Calculated properties

| Compound | Symmetry | Case | Theory | Remark | Result | experiment |
|---|---|---|---|---|---|---|
| monoclinic PbHSe | P2_1/c | - | r2SCAN+rVV10 | - | main component V_zz of the EFG tensor at Pb -18.3 ×10²¹ V/m²; lead electric field gradient (EFG) asymmetry parameter 0.03; main component V_zz of the EFG tensor at H 3.07 ×10²¹ V/m²; hydrogen electric field gradient (EFG) asymmetry parameter 0.01; H quadrupolar coupling constant C_Q (absolute value) 0.212 MHz; frequency of the uppermost H NQR line 0.160 MHz | - |
| K2Co(SeO4)2·2H2O | P-1 | - | r2SCAN+U shifted to the HSE06 gap | - | refractive index (589 nm, 14° from c) 1.64; real part of the refractive index at 589 nm with the electric field 57° off the a axis 1.68; real part of the refractive index at 589 nm with the electric field 33° off the a axis 1.69 | - |
| cubic tricobalt tetroxide | - | - | HSE06 hybrid DFT | - | bulk modulus B 233 GPa | bulk modulus 190 GPa |
| tetragonal manganese cobalt platinum nitride Mn2CoPtN | P4/mmm | - | r2SCAN meta-GGA | - | density of states at the Fermi level 0.37 per eV per atom | - |
| conichalcite calcium copper arsenate hydroxide | - | - | r2SCAN meta-GGA | - | vibrational free energy at 50 K 96 meV per atom; vibrational free energy at 100 K 95 meV per atom; vibrational free energy at 200 K 86 meV per atom; vibrational free energy at 298 K 71 meV per atom; vibrational free energy at 600 K -8 meV per atom; vibrational free energy at 1000 K -165 meV per atom | - |
| orthorhombic potassium gold uranium selenide KAuUSe3 | Cmcm | - | HSE06 hybrid DFT | - | computed direct band gap 1.94 eV | - |
| monoclinic lithium copper mercury fluoride Li2CuHgF6 | P2_1/c | - | r2SCAN+U | - | magnitude of the spin contribution to the copper magnetic moment in the presence of SOC 0.80 μ_B | - |
| wurtz-kesterite Li2ZnSnSe4 | - | Cu_Zn center, optimal growth conditions for forming the defect | r2SCAN with HSE06 band edges | - | charge-state +1 formation energy (E_F at the VB maximum) 0.23 eV; charge-state 0 formation energy (E_F at the VB maximum) 0.43 eV; charge-state -1 formation energy (E_F at the VB maximum) 1.57 eV | - |
| orthorhombic yttrium scandium antimonide YScSb2 | Pmmn | - | r2SCAN+rVV10 | - | interband contribution to ε_2 at 0.5 eV 3.6; interband contribution to ε_2 at 0.75 eV 1.3; interband contribution to ε_2 at 1 eV 12; interband contribution to ε_2 at 1.25 eV 16; interband contribution to ε_2 at 1.5 eV 16; interband contribution to ε_2 at 2 eV 14 | - |
| V3Nb7 | C2/m | - | r2SCAN meta-GGA | - | DOS within ~0.2 eV of E_F 1.475 states/eV per atom | - |
| Cr3O4 | I41/amd | - | r2SCAN+U | - | largest altermagnetic band splitting 0.15 eV; average altermagnetic spin splitting 0.030 eV | - |
| orthorhombic In7GaP4As4 | Pmm2 | neutral P_i center, supercell of 32 atoms | DFT (PBEsol) | doubtful | net spin magnetization integrated over the cell 0.500 μ_B; maximum atom-resolved spin moment 0.099 μ_B | - |
| monoclinic Ag2CdSiTeSe3 | Cm | In_Cd center | DD-RSH-CAM | - | charge-state transition level (+/0) referenced to the VBM 1.40 eV; charge-state transition level (+/0) under the CBM 0.12 eV; charge-state transition level (0/-) referenced to the VBM 1.46 eV; charge-state transition level (0/-) under the CBM 0.05 eV | - |
| MnP-type PtGe | Pnma | at 300 K | r2SCAN meta-GGA | - | cubic anharmonic force as a percentage of the harmonic force at classical thermal displacements 20; % of heat-carrying phonon scattering from 4ph processes 12; percentage contribution of tunneling to thermal conductivity 4 | - |
| monoclinic Ag2P2O7 | C2/c | - | r2SCAN meta-GGA | - | average on-site IFC (Ag) 201 N/m; average on-site IFC (P) 913 N/m; average on-site IFC (O) 336 N/m | - |
| triclinic stannous sulfate | P-1 | - | r2SCAN+rVV10 | - | in-plane conduction-band effective mass 2.2 m0; electron DOS effective mass 2.0 m0; conduction band effective density of states N_c at 300 K 7.3e+19 per cm³; energy difference between the first and second conduction bands 0.18 eV; hole effective mass 1.0 m0; in-plane hole effective mass 1.5 m0 | - |
| monoclinic TiIrZn2 intermetallic | P2_1/m | - | r2SCAN meta-GGA | - | interband contribution to ε_2 at 3 eV 18; interband contribution to ε_2 at 5 eV 11 | - |
| orthorhombic barium hexafluorohafnate | Cmme | Hf_i center, optimal growth conditions for forming the defect | r2SCAN with HSE06 band edges | further charges may be stable | charge-state +4 formation energy (E_F at the VB maximum) -21.75 eV; charge-state +3 formation energy (E_F at the VB maximum) -16.13 eV; charge-state +2 formation energy (E_F at the VB maximum) -9.53 eV; charge-state +1 formation energy (E_F at the VB maximum) -2.41 eV | - |
| monoclinic In3GaTe2Se2 | Pm | - | rVV10 | without LO-TO splitting | ω_max(Γ) 228 cm-1 | - |
| cubic barium yttrium gold oxide Ba2YAuO6 | Fm-3m | hole carriers | r2SCAN with spin–orbit coupling | - | largest ratio of power factor to scattering time at 300 K 15 ×10¹⁰ W/(m K² s); largest ratio of power factor to scattering time at 600 K 24 ×10¹⁰ W/(m K² s); largest ratio of power factor to scattering time at 900 K 30 ×10¹⁰ W/(m K² s) | - |
| tetragonal Rh2CoSb | - | - | r2SCAN meta-GGA | - | magnetization 0.44 T; spin polarisation P(E_F) 5 % | saturation moment per atom 0.65 μB (tetragonal D0_22 Heusler, single crystal, 2 K, magnetometry) |
| tetragonal AuCu2Sn intermetallic | I-4m2 | - | r2SCAN meta-GGA | - | calculated density 11.70 g/cm³; average nearest-neighbor distance ⟨d_NN⟩ 2.811 Å; a 3.975 Å; lattice parameter c 7.955 Å; average Cu-site bond length (12 nearest neighbors) 2.812 Å | - |
| monoclinic Sr2ZnAsBi | P2_1/m | - | revPBE0 | - | computed widest DOS gap near the Fermi level E_F 1.241 eV; computed energy separation between the highest filled and lowest empty states 1.241 eV | - |
| rhombohedral SrCaNF | R3m | V_Sr center | r2SCAN with HSE06 band edges | - | luminescence band width at 300 K for capture of an electron by the defect with charge -1 0.47 eV | - |
| hexagonal IrZnIn2 intermetallic | P6_3/mmc | - | r2SCAN meta-GGA | - | real part of the dielectric function at 633 nm 11; imaginary part of the dielectric constant at a wavelength of 633 nm 15 | - |
| Y2Re3Rh3B4 | P6/mmm | no spin | r2SCAN meta-GGA | - | E_f -0.51 eV per atom | - |
| MgZrO3 | R-3 | wavelength: 193 | HSE06 with independent particles, at long wavelengths | - | HSE06 independent-particle refractive index in the long-wavelength limit 1.90; long-wavelength birefringence in the independent-particle approximation with HSE06 bands 0.091 | - |
| BaSiN2(010) deposited on MoO3(100) | - | - | r2SCAN+rVV10 | - | interfacial work of separation 1.02 J m⁻²; shortest nearest-neighbor distance across the interface 2.71 Å; interface dipole -4.66 eV | - |
| CrCoNi2 | P4/mmm | - | r2SCAN meta-GGA | - | lowest ω_opt(Γ) (< 0 if imaginary) 213.1 cm-1 | - |
| monoclinic Rb2PoSe4 | C2/m | T = 300 K | r2SCAN+rVV10 | - | 50% thermal conductivity accumulation frequency 31 cm-1; 90% thermal conductivity accumulation frequency 89 cm-1 | - |
| tetragonal Ni6SiAs | P4/mmm | - | HSE06 hybrid DFT | - | E_f -0.27 eV per atom | - |
| rhombohedral LaYSbP | R3m | - | HISS | - | DOS within ~0.2 eV of E_F 0.073 states/eV per atom; Hill shear modulus 45.73 GPa; Hill Young's modulus E_H 113.2 GPa; elastic tensor component C11 125.5 GPa; elastic tensor component C12 37.49 GPa; elastic tensor component C13 49.76 GPa | - |